SrSnF6 (P-31c), (11-20) surface, against: CdTe
functional: band alignment (HSE06, as a correction to r2SCAN+rVV10)
remark: about 0.5 eV less on a face of like energy
Ev(CdTe) − Ev (HSE06, lowest-energy facet): 6.03 eV

In₃ScSe₆ (R3)
functional: r²SCAN
lowest zone-center optical phonon frequency (negative if imaginary): 54.76 1/cm

AuKNpTe₃ (Cmcm)
functional: r2SCAN+rVV10
formation energy from the elements: -0.98 eV/atom

CuGa₆Pd₅ (Cmmm)
functional: r²SCAN
interband contribution to ε2 at 0.5 eV: 77
interband contribution to ε2 at 0.75 eV: 44
interband contribution to ε2 at 1 eV: 29
interband contribution to ε2 at 1.25 eV: 23
interband contribution to ε2 at 1.5 eV: 14
interband contribution to ε2 at 2 eV: 13

SSeTi (P3m1)
functional: r2SCAN+D3(BJ)
remark: without LO-TO splitting
highest optical phonon frequency at Γ: 384 1/cm

HfCr5P3 (P21/m)
functional: r²SCAN
shear modulus μ: 89.4 GPa
Young's modulus: 215 GPa
Poisson's ratio: 0.20
density ρ: 7.37 g cm⁻³
K: 119 GPa
universal elastic anisotropy index: 0.09

ordered Mg₀.₇₅Zn₀.₂₅S (Pmn2₁), (010) face
functional: r2SCAN+rVV10
surface energy σ: 0.66 J/m2

C₂₀H₁₃BrO₂S (P-1)
functional: r2SCAN+rVV10
S 3p electron count per atom (filled states): 2.7
occupied S 3p band center relative to the valence band maximum: -5.51 eV
Br 4p electron count per atom (filled states): 5.0
occupied Br 4p band center relative to the valence band maximum: -2.72 eV

monoclinic AsSi, arsenic-site germanium (GeAs), 4i site, fractional coordinates 0.33, 0, 0.33, growth regime where this defect forms most readily
functional: r2SCAN+rVV10 with HSE06 band edges
defect formation energy with EF halfway between the VBM and CBM: 0.64 eV

AuGaInZr (Pmmm)
functional: r²SCAN
reflectance at 450 nm: 55 %
reflectance at 550 nm: 56 %
reflectance at 633 nm: 54 %
reflectance at 650 nm: 54 %

Sr2MgAg16 (R3m)
functional: r²SCAN
mean atomic volume: 20.1 Å3/atom

BaF₆W (Fm-3m), -1% strain applied along the [001] axis
functional: SevenNet-l3i5 (machine-learned potential)
remark: without LO-TO splitting
highest optical phonon frequency at Γ: 604 1/cm

TiAl2 (Cmmm)
functional: r²SCAN
mean atomic volume: 15.7 Å3/atom
experimental value: volume 16.09 Å³/atom (diffraction)

Al₃Cu₂Pt (Cmmm)
functional: SCAN
remark: doubtful: it includes the strain energy of another functional's geometry
formation energy from the elements: -0.64 eV/atom

Cd₂MgSe₅Zn₂ (I-4m2), lattice fixed to that of MgHg₂Zn₂Se₅
functional: optB88-vdW
theoretical smallest valence-to-conduction band gap at the same k-point: 0.901 eV

MgO₆WZn₂ (R3)
functional: r²SCAN
energy above hull (E_hull): 65 meV per atom
E_coh: 5.15 eV/atom
density ρ: 6.78 g cm⁻³
formation energy with SOC: -2.176 eV/atom

O₂Pb (C2/m)
functional: r2SCAN+SOC
remark: The undoped crystal's own electrons and holes change the coefficient by 10 μV/K or more up to 10¹⁹ per cm³ at 300 K, up to 10²⁰ at 600 K and up to 10²¹ at 900 K, and the second set's often at heavier doping and lower temperature too. Those values, of which some even have their sign reversed, hang on the gap, and on giving electrons and holes the same relaxation time. r2SCAN usually makes a gap too narrow. HSE06 gives these bands a gap of 0.77 eV
relaxation-time-normalized electrical conductivity of the undoped crystal at 300 K: 0.37 ×10¹⁸ per Ω m s
relaxation-time-normalized electrical conductivity of the undoped crystal at 600 K: 2.4 ×10¹⁸ per Ω m s
relaxation-time-normalized electrical conductivity of the undoped crystal at 900 K: 5.6 ×10¹⁸ per Ω m s

anti-Ruddlesden–Popper Ba4As2O (I4/mmm)
functional: r2SCAN+rVV10
axial strain εa (%) at a volume strain of 1%: 0.32
percent change in lattice parameter c per 1% change in volume: 0.36

AsCa₄NTe (Cmcm)
functional: PBEsol
mean atomic volume: 23.9 Å3/atom

C₈H₇BrO₄ (P2₁/c)
functional: r2SCAN+rVV10
Br 4p electron count per atom (filled states): 4.9
occupied Br 4p band center relative to the valence band maximum: -2.22 eV

AcPaS₄ (P4/mmm)
functional: r2SCAN+rVV10
EFG Vzz (Ac): -10.3 ×10²¹ V/m²
asymmetry parameter η of the Ac EFG tensor: 0.00
EFG Vzz (S): -4.20 ×10²¹ V/m²
asymmetry parameter η of the S EFG tensor: 0.58
unsigned quadrupole coupling constant (QCC) of S: 7.04 MHz
highest pure quadrupole resonance frequency of sulfur: 3.71 MHz

Na₃PS₄ (I-43m), (100) face
functional: r2SCAN+rVV10
E_vac − E_VBM: 6.03 eV

AsSbTiZr (P-3m1)
functional: r²SCAN
interband contribution to ε2 at 0.5 eV: 52
interband contribution to ε2 at 0.75 eV: 40
interband contribution to ε2 at 1 eV: 34
interband contribution to ε2 at 1.25 eV: 25
interband contribution to ε2 at 1.5 eV: 21
interband contribution to ε2 at 2 eV: 18

Ca₂O₆OsSc (P2₁/c), calculated at 600 K
functional: r²SCAN
third-order anharmonic force in classically sampled thermal configurations as a percent of the harmonic force: 22
Γ_4ph as a percentage of Γ_total for heat-carrying phonons: 12
percentage of κ_lat carried by phonon coherences: 20

La₆O₁₂Te (R-3)
functional: r²SCAN
density of states effective mass for electrons: 1.2 m₀
300 K effective density of conduction-band states NC: 3.3e+19 cm^-3
CB1–CB2 separation: 1.09 eV
effective mass of holes: 5.6 m₀
effective hole mass for density of states calculations: 15 m₀
effective DOS Nv (T = 300 K): 1.5e+21 cm^-3

Ho₇S₈ (Fm-3m)
functional: r²SCAN
remark: 4f moments left out
total magnetic moment per atom: 0.00 μ_B/atom

conichalcite (AsCaCuHO₅)
functional: r²SCAN
rms vibrational amplitude of H in the a direction at 298 K: 0.147 Å
root mean square displacement (RMSD) of H along the crystallographic b axis at 298 K: 0.115 Å
root-mean-square displacement of hydrogen along the c axis at 298 K: 0.155 Å
rms vibrational amplitude of As in the a direction at 298 K: 0.066 Å
root mean square displacement (RMSD) of As along the crystallographic b axis at 298 K: 0.070 Å
root-mean-square displacement of arsenic along the c axis at 298 K: 0.074 Å

Ag₂Pd₃S (P4₁32)
functional: TASK
density of states N(E) averaged over approximately EF ± 0.4 eV: 0.309 states/eV per atom

In₂Se₄SnY (P2/m)
functional: r2SCAN+rVV10
formation energy from the elements: -0.95 eV/atom

SrGe4O9 (P321), Ge 3d5/2 core level
functional: HSE06
EB measured from E_VBM: 28.18 eV

half-Heusler BiPtSc, calculated at 600 K
functional: r²SCAN
frequency below which phonons contribute 50% of κL in 100 nm grains: 55 1/cm
frequency below which phonons contribute 90% of κL in 100 nm grains: 111 1/cm

Ba3In2 (C2/c)
functional: r2SCAN+rVV10
bulk elastic modulus: 23 GPa